Compound  Space group  System  Method  Remark  Result  expt.
tetragonal HgLiNaO$_{2}$  P4/nmm  -  r2SCAN  -  density 5.96 g cm⁻³; cohesion energy 3.10 eV/atom  -
hexagonal HgAu$_{3}$Cs$_{3}$  P$\bar{6}$2m  -  optB86b-vdW  -  ΔE$_{f}$ -0.26 eV/atom  -
Na2Se  Cmce  -  r2SCAN+rVV10  -  ΔE$_{f}$ -1.18 eV/atom  Na2Se (Fm-3m): formation enthalpy -343.2 kJ/mol
tetragonal Pb$_{2}$SnLa  P4/mmm  -  PET-OMAD-S (machine-learned potential)  -  transverse elastic wave velocity in the polycrystal 1.075 km s⁻¹; θ$_{D}$ from the mean sound velocity 118.4 K  -
orthorhombic manganous oxide  Cmc2$_{1}$  transition: Néel  PBE force theorem  -  paramagnetic Curie temperature θ$_{p}$ (force theorem) -1832 K; width of the magnon spectrum from force-theorem calculations 157 meV; speed of spin waves within the force-theorem approach 36.1 km s⁻¹  MnO (fcc, Fm-3m): Curie-Weiss temperature -610 K
tetragonal AgPN$_{2}$  I$\bar{4}$2d  -  PET-MAD-S 1.6 (machine-learned potential)  -  ΔE$_{f}$ -0.20 eV/atom  -
TlZnGaS4  I-4  -  r2SCAN+rVV10  -  density 4.87 g cm⁻³; cohesion energy 3.41 eV/atom  -
trigonal CAS2  P$\bar{3}$c1  gap: G0W0  the Bethe-Salpeter equation (on r2SCAN's bands)  -  S$_{1}$ exciton binding energy (BSE) 0.911 eV; energy of the first non-dark singlet exciton relative to the lowest singlet 0.000 meV; singlet–triplet exchange splitting of the lowest exciton 96.2 meV  -
LaTe  P63/mmc  -  r2SCAN  doubtful  electronic density of states near the Fermi level (within about 0.2 eV) 0.707 states/eV per atom  -
rhombohedral ScErO$_{3}$  R3c  non-spin-polarized  r2SCAN  -  volume 12.6 Å3/atom  -
half-Heusler NiHoSb  -  -  r2SCAN  -  volume 20.7 Å3/atom  volume 20.74 Å³/atom (diffraction)
trigonal ScCu$_{2}$LuO$_{4}$  P$\bar{3}$m1  -  r2SCANh  -  magnetic moment 0.00 μB per atom  -
orthorhombic MgCuRb$_{2}$F$_{6}$  Pmmm  -  r2SCAN  -  maximum local moment m$_{max}$ 0.81 Bohr magnetons; magnetic polarization J 0.09 T; ferromagnetic stabilization energy relative to the lowest competing magnetic order 2 meV per magnetic atom  -
MgZn2O3  P3m1  +1% uniaxial strain along [0001]  PBE0  -  computed band gap E$_{g}$ 3.67 eV  MgZn2O3 (alloy, P63mc): band gap 3.99 eV (film, optical transmission)
B2 MgAg  Pm-3m  -  PBEsol  -  electronic density of states near the Fermi level (within about 0.2 eV) 0.280 states/eV per atom; mean carrier speed at the Fermi energy 12.71 10⁵ m/s; intraband plasma frequency ω$_{p}$ (isotropic average) 8.504 eV; orientation-averaged ρλ product 9.107 10⁻¹⁶ Ω m²  -
orthorhombic Ti$_{2}$HoNaO$_{6}$  Pmn2$_{1}$  -  r2SCAN  4f moments left out  magnetic moment 0.00 μB per atom  -
hexagonal La$_{2}$H$_{5}$  P6$_{3}$/mmc  -  r2SCAN+rVV10  -  volume 13.4 Å3/atom  -
vacancy-ordered double perovskite rubidium hexachlorostannate(IV)  -  -  PBEsol  -  volume 28.5 Å3/atom  volume 28.94 Å³/atom (diffraction)
monoclinic SnNbS$_{4}$  P2/m  2D sheet, 1-layer  rev-vdW-DF2  -  cleavage energy 0.40 J/m²  -
hexagonal ZrNbN$_{2}$  P$\bar{6}$m2  -  PBEsol  -  bulk resistivity × MFP, c direction 8.097 10⁻¹⁶ Ω m²  -
trigonal In$_{3}$AsSe$_{3}$  P3m1  -  r2SCAN+rVV10  -  magnetic moment 0.00 μB per atom  -
monoclinic TlSbSe$_{2}$  P2$_{1}$/m  -  r2SCAN+rVV10  -  computed band gap E$_{g}$ 0.80 eV  TlSbSe2 (monoclinic, P21): band gap 0.82 eV (single crystal)
KCoW2O8  P-3m1  -  r2SCAN  -  volume 15.5 Å3/atom  -
tetragonal Al$_{5}$RhMoW  P4/mmm  -  r2SCAN  -  lowest optical phonon frequency at Γ (imaginary shown as negative) 88.41 cm⁻¹  -
RbKBi2O6  C2  -  r2SCAN  -  density 5.80 g cm⁻³; E$_{hull}$ (compound itself excluded from the hull) 62 meV/atom; cohesion energy 3.54 eV/atom  -
monoclinic Cd$_{2}$ZrF$_{8}$·6H$_{2}$O  C2/c  -  r2SCAN+rVV10  -  ε(0) 6.1  -
alpha-PdCl2  Pnnm  -  r2SCAN+rVV10  -  highest Γ-point phonon frequency without LO–TO splitting 334 cm⁻¹; ν (strongest Raman line) 309 cm⁻¹; differential Raman cross-section per unit volume of the most intense peak above 50 cm⁻¹ 4359.9 10⁻⁹ per cm and steradian; total Raman scattering efficiency above 50 cm⁻¹ (excluding LO modes) 8011.2 10⁻⁹ per cm and steradian; area fraction of the most intense Raman band among all bands above 50 cm⁻¹ (excluding longitudinal modes) 54 %  -
B2 caesium iodide  -  -  PBEsol  -  compression modulus 13 GPa  bulk modulus 12.5 GPa (CsCl type, 300 K, adiabatic, from measured single-crystal constants, ultrasonic pulse)
hexagonal AlTi$_{2}$B  P6$_{3}$/mmc  -  PBEsol  -  lowest optical phonon frequency at Γ (imaginary shown as negative) 86.55 cm⁻¹; 300 K lattice-scattering resistivity in the basal plane 24.57 μΩ-cm; c-axis resistivity due to electron-phonon scattering at 300 K 93.70 μΩ-cm; λ 0.494; electronic mean free path ℓ at 300 K 3.797 nm  -
rhombohedral OsLi$_{4}$H$_{6}$  R$\bar{3}$c  -  r2SCAN+rVV10  -  volume 8.7 Å3/atom  -
tetragonal ZnMgO$_{2}$  P$\bar{4}$m2  -  HSE06@PBE  -  computed minimum direct band gap 3.741 eV  ZnMgO2 (alloy, P63mc): band gap 4.5 eV (film)
hexagonal Pb$_{2}$InRh$_{3}$  P6/mmm  -  r2SCAN+rVV10  -  transport spin polarisation P$_{t}$ (negative for minority spin) 0.0 %; root mean square Fermi velocity 5.53 10⁵ m/s; min. plasma freq. over all directions 2.71 eV; ρλ product 15.3 10⁻¹⁶ Ω m²; (ρλ)_min (best transport axis) 7.5 10⁻¹⁶ Ω m²; product of bulk resistivity and mean free path along the least favourable axis 32.3 10⁻¹⁶ Ω m²  -